First-principles data

Formula & Space group & System & Theory & Remark & Result & lab value \\
\hline
BaCu$_{2}$Te$_{2}$ & Pnma, No. 62 & - & r2SCAN+rVV10 & - & mean phonon frequency (Ba) 84 cm-1; mean phonon frequency (Cu) 105 cm-1; mean phonon frequency (Te) 110 cm-1 & - \\
monticellite (calcium magnesium orthosilicate) & - & - & DFT-r2SCAN & - & bulk over shear modulus 1.88; longitudinal sound speed 7.87 km/s; transverse sound speed 4.39 km/s; mean sound speed 4.89 km/s; Debye temperature 634 K; minimum lattice thermal conductivity 1.8 W/(m K) & longitudinal speed of sound 7.26 km/s (monticellite), transverse speed of sound 3.96 km/s (monticellite), Debye temperature 570 K (298 K, from elastic constants) \\
Rb2CeSc2S6 & C2/m & - & r2SCAN+rVV10 shifted to the HSE06 gap & - & refractive index at 589 nm (perpendicular to the ab plane) 2.18; refractive index at 589 nm (along a) 2.50; refractive index at 589 nm (along b) 2.50 & - \\
Cu$_{8}$Au$_{2}$Si & C2/m, No. 12 & - & DFT-r2SCAN & - & absorption of a small sphere in water (400 to 700 nm) 25 μm²/μm³; absorption of a small sphere in water (700 to 1350 nm) 2.0 μm²/μm³ & - \\
K3ZrS3 & C2/m & - & r2SCAN+rVV10 & - & mean Bader basin volume (K) 23.0 Å³; mean Bader basin volume (Zr) 18.5 Å³; mean Bader basin volume (S) 41.1 Å³ & - \\
VRe & Pm-3m, No. 221 & - & DFT-r2SCAN & - & plasma frequency 5.36 eV; rms Fermi velocity 5.66 ×10⁵ m/s; resistivity times mean free path 10.6 ×10⁻¹⁶ Ω m² & - \\
Zr2PTe2 & R-3m & - & r2SCAN+rVV10 & - & exfoliation energy 23.3 meV/Å²; exfoliation energy 59 meV/atom; layer states at Fermi level 0.32 per eV per atom; layer work function 5.17 eV; layer thickness between outermost nuclei 6.64 Å & - \\
MgPdCuAg & F-43m, No. 216 & - & DFT-r2SCAN & - & reflectance (450 nm) 54 %; reflectance (550 nm) 64 %; reflectance (633 nm) 73 %; reflectance (650 nm) 75 % & - \\
chalcopyrite ZnSnP2 & I-42d & - & DFT-HSE06 & - & computed smallest direct gap 1.708 eV & band gap 1.66 eV (298 K, direct) \\
YCuSnTe$_{3}$ & P2$_{1}$/m, No. 11 & - & r2SCAN+rVV10 & - & electron mass (at 2° from c) 0.12 m_e; electron mass (along b) 0.52 m_e; electron mass (at 2° from the normal to the bc plane) 1.9 m_e & - \\
CuAlSiAs2S & C2221 & - & r2SCANh & - & magnetic moment 0.00 μB per atom & - \\
SrAu$_{2}$SnSe$_{4}$ & I222, No. 23 & Sn-on-Sr antisite defect (SnSr), in the growth that favours it most & r2SCAN+rVV10 with HSE06 band edges & further charges may be stable & formation energy with Fermi level at valence band top (charge 0) 0.58 eV & - \\
samarium(III) iodate & P2$_{1}$/c, No. 14 & Ca on the Sm site (CaSm) & r2SCAN with HSE06 band edges & 4f levels left out & transition level above valence band (0/-1) 1.13 eV; transition level below conduction band (0/-1) 3.87 eV & - \\
MgVI$_{3}$Br & C2/m, No. 12 & - & r2SCAN+D3(BJ) & - & mean distance from I to its 3 nearest neighbours 2.862 Å; mean distance from Br to its 3 nearest neighbours 2.713 Å & - \\
amorphous Sr0.8Ti0.2O1.2 on GaN & - & - & dielectric-dependent PBE0 & a learned potential made the glass & computed insulator gap 5.032 eV & - \\
K$_{2}$Y$_{2}$SnS$_{6}$ & C2/m, No. 12 & - & r2SCAN+rVV10 & - & field gradient Vzz (K) -1.95 ×10²¹ V/m²; field gradient's asymmetry (K) 0.10; quadrupole coupling size (K) 2.85 MHz; highest NQR line (K) 1.43 MHz; field gradient Vzz (Y) 2.58 ×10²¹ V/m²; field gradient's asymmetry (Y) 0.03 & - \\
rock-salt CaTe & Fm-3m & - & DFT (LDA) & - & shear modulus (Hill average) 27.98 GPa; Young's modulus (Hill average) 69.47 GPa; elastic constant C11 105.9 GPa; elastic constant C12 14.18 GPa; elastic constant C44 19.88 GPa; Poisson's ratio (Hill average) 0.241 & - \\
Ce$_{8}$VS$_{17}$ & C2/m, No. 12 & - & DFT-r2SCAN & - & magnetisation 0.059 T & - \\
Sr$_{2}$Pa$_{2}$O$_{5}$Se$_{2}$ & I4/mmm, No. 139 & - & DFT-r2SCAN & - & energy above hull 58 meV/atom; cohesive energy 6.49 eV/atom; density 6.20 g/cm³; formation energy with spin-orbit coupling -3.275 eV/atom & - \\
LaVO$_{4}$(011)/AgAlS$_{2}$(101) & - & - & r2SCAN+rVV10 & - & work of separation 0.83 J/m²; shortest distance across 1.82 Å; interface dipole -1.66 eV & - \\
Y$_{8}$Ge$_{5}$Bi & I-4, No. 82 & - & DFT-r2SCAN & - & electrons per atom (filled shells, Y 4d) 2.0; band centre from the Fermi level (filled shells, Y 4d) -2.42 eV; electrons per atom (filled shells, Ge 4s) 1.4; band centre from the Fermi level (filled shells, Ge 4s) -8.46 eV; electrons per atom (filled shells, Ge 4p) 3.3; band centre from the Fermi level (filled shells, Ge 4p) -2.18 eV & - \\
Cs$_{2}$PtPa$_{3}$O$_{12}$ & R-3m, No. 166 & - & r2SCAN shifted to the HSE06 gap & - & refractive index at long wavelengths 2.73; electronic permittivity 7.44; refractive index at 589 nm 1.60; birefringence at long wavelengths 0.280; birefringence at 589 nm 0.528; onset of direct absorption at 1 per μm 0.87 eV & - \\
iron mononitride & F-43m, No. 216 & - & DFT-r2SCAN & - & largest atomic moment 3.18 μB; magnetisation 0.00 T; lead of parallel spins over the best other order -275 meV per magnetic atom & - \\
Ag5IF4 & C2/m & - & r2SCAN+SOC & - & valence spin splitting 0.00 meV; valence spin splitting coefficient α 0.00 eV Å; conduction spin splitting 0.00 meV; conduction spin splitting coefficient α 0.00 eV Å & - \\
CaRh4In6 & I-42m & - & DFT-r2SCAN & - & formation energy -0.45 eV per atom & - \\
α-aluminum(III) oxide & - & Zn-Si pair (ZnAl–SiAl) & PBE0 & some electrons of Si_Al–Zn_Al(-4) may be the host's own; Si_Al–Zn_Al(-4) may not be converged; some electrons of Si_Al(-3) may be the host's own & binding energy (positive if they attract) (Si_Al(-3) + Zn_Al(-1) → Si_Al–Zn_Al(-4)) -0.60 eV & - \\
In$_{0.8125}$Ga$_{0.1875}$As$_{0.3125}$P$_{0.6875}$/In$_{0.8125}$Ga$_{0.1875}$As$_{0.5}$P$_{0.5}$, (001) orientation, at the in-plane lattice constant of InAs$_{0.625}$P$_{0.375}$ & - & - & HSE06+SOC & - & electron barrier from the first layer into the second -0.0652 eV; hole barrier from the first layer into the second -0.0478 eV; computed first layer's gap 0.859 eV; computed second layer's gap 0.746 eV & - \\
mercury(II) sulfide & Pmmn, No. 59 & - & DFT-PBEsol & without LO-TO splitting & highest zone-center phonon 295 cm⁻¹ & HgS (cinnabar, P3121): highest zone-centre phonon 347.6 cm⁻¹ (powder, Raman spectroscopy) \\
ZnYAl$_{4}$ & P-3m1, No. 164 & - & WC & - & density of states within about 0.4 eV of the Fermi level 0.476 states/eV per atom & - \\
Na$_{2}$Y$_{2}$O(BO$_{3}$)$_{2}$ & P2$_{1}$/c, No. 14 & - & DFT-r2SCAN & - & rms displacement at 298 K (B, a) 0.073 Å; rms displacement at 298 K (B, b) 0.077 Å; rms displacement at 298 K (B, c) 0.076 Å; rms displacement at 298 K (O, a) 0.083 Å; rms displacement at 298 K (O, b) 0.096 Å; rms displacement at 298 K (O, c) 0.090 Å & - \\
Rb$_{2}$KWS$_{4}$ & I-4, No. 82 & - & r2SCAN+rVV10 & - & nearest neighbours (W–S) 2.24 Å; nearest neighbours (K–S) 3.02 Å; nearest neighbours (Rb–S) 3.18 Å & - \\
SrPbTeO$_{6}$ & P-31c, No. 163 & - & DFT-r2SCAN & - & field gradient Vzz (Sr) -2.36 ×10²¹ V/m²; field gradient's asymmetry (Sr) 0.00; quadrupole coupling size (Sr) 17.4 MHz; highest NQR line (Sr) 2.90 MHz; field gradient Vzz (Pb) 16.5 ×10²¹ V/m²; field gradient's asymmetry (Pb) 0.00 & - \\